{"compound": "orthorhombic Ti2NbN3", "space_group": "Immm, orthorhombic", "method": "PBEsol+DMFT", "Sommerfeld coefficient [mJ/(mol K²)]": 6.462}
{"compound": "orthorhombic HfV2MoN2", "space_group": "Imm2, orthorhombic", "method": "PBEsol+DMFT", "Sommerfeld coefficient [mJ/(mol K²)]": 10.512}
{"compound": "tetragonal W2Nb2Si7Ge", "space_group": "I4mm, tetragonal", "method": "PBEsol+DMFT", "Sommerfeld coefficient [mJ/(mol K²)]": 6.16}
{"compound": "Hf2ZrNbN4", "space_group": "R-3m", "method": "PBEsol+DMFT", "Sommerfeld coefficient [mJ/(mol K²)]": 6.976}
{"compound": "Ba2PdAgC", "space_group": "P4/mmm", "method": "PBEsol+DMFT", "Sommerfeld coefficient [mJ/(mol K²)]": 6.475}
{"compound": "cubic NiGaAl", "space_group": "F-43m, cubic", "system": "same cell size and shape as CuGaAl", "method": "PBEsol+DMFT", "Sommerfeld coefficient [mJ/(mol K²)]": 3.171}
{"compound": "NiAl5", "space_group": "P-3m1", "method": "PBEsol+DMFT", "Sommerfeld coefficient [mJ/(mol K²)]": 6.348}
{"compound": "Ti4Cr4C3N", "space_group": "I4mm", "method": "PBEsol+DMFT", "Sommerfeld coefficient [mJ/(mol K²)]": 16.25}
{"compound": "trigonal Ru2Co (0001)", "space_group": "P-3m1, trigonal", "system": "film 6.3 angstroms in thickness", "method": "PBEsol+DMFT", "Sommerfeld coefficient [mJ/(mol K²)]": 18.663}
{"compound": "tetragonal ZrPd2In", "space_group": "P4/mmm, tetragonal", "method": "PBEsol+DMFT", "Sommerfeld coefficient [mJ/(mol K²)]": 5.808}
{"compound": "trigonal LuNi2P2", "space_group": "P-3m1, trigonal", "method": "PBEsol+DMFT", "Sommerfeld coefficient [mJ/(mol K²)]": 11.150}
{"compound": "tetragonal TaMoCo4Al2", "space_group": "P4/mmm, tetragonal", "method": "PBEsol+DMFT", "Sommerfeld coefficient [mJ/(mol K²)]": 62.256}
{"compound": "TiVSn2S8", "space_group": "P-3m1", "method": "PBEsol+DMFT", "Sommerfeld coefficient [mJ/(mol K²)]": 36.56}
{"compound": "orthorhombic ScWNi", "space_group": "Imma, orthorhombic", "method": "PBEsol+DMFT", "Sommerfeld coefficient [mJ/(mol K²)]": 13.101}
{"compound": "orthorhombic Ta6NiPt3", "space_group": "Amm2, orthorhombic", "system": "-1.5% (100) biaxial strain", "method": "PBEsol+DMFT", "Sommerfeld coefficient [mJ/(mol K²)]": 15.30}
{"compound": "monoclinic Ni2CuTe2S4", "space_group": "Cm, monoclinic", "method": "PBEsol+DMFT", "Sommerfeld coefficient [mJ/(mol K²)]": 13.302}
{"compound": "orthorhombic HfV3CN3", "space_group": "Amm2, orthorhombic", "method": "PBEsol+DMFT", "Sommerfeld coefficient [mJ/(mol K²)]": 15.608}
{"compound": "cubic NiAl", "space_group": "P213, cubic", "method": "PBEsol+DMFT", "Sommerfeld coefficient [mJ/(mol K²)]": 1.956}
{"compound": "orthorhombic HfWNb2C4", "space_group": "Pmmm, orthorhombic", "method": "PBEsol+DMFT", "Sommerfeld coefficient [mJ/(mol K²)]": 6.096}
{"compound": "orthorhombic NiSi", "space_group": "Pmmn, orthorhombic", "method": "PBEsol+DMFT", "Sommerfeld coefficient [mJ/(mol K²)]": 1.204, "experiment": "NiSi (Pnma): Sommerfeld coefficient 1.73 mJ/(mol K²)"}
{"compound": "tetragonal FeCo4In5", "space_group": "P4/mmm, tetragonal", "system": "uniaxial [110] strain of +0.8%", "method": "PBEsol+DMFT", "Sommerfeld coefficient [mJ/(mol K²)]": 52.99}
{"compound": "NbVIr2", "space_group": "P4/mmm", "method": "PBEsol+DMFT", "Sommerfeld coefficient [mJ/(mol K²)]": 11.724}
{"compound": "rhombohedral La2Co17", "space_group": "R-3m, rhombohedral", "method": "PBEsol+DMFT", "Sommerfeld coefficient [mJ/(mol K²)]": 342.2}
{"compound": "monoclinic Ni2AgSb4", "space_group": "C2/m, monoclinic", "method": "PBEsol+DMFT", "Sommerfeld coefficient [mJ/(mol K²)]": 5.719}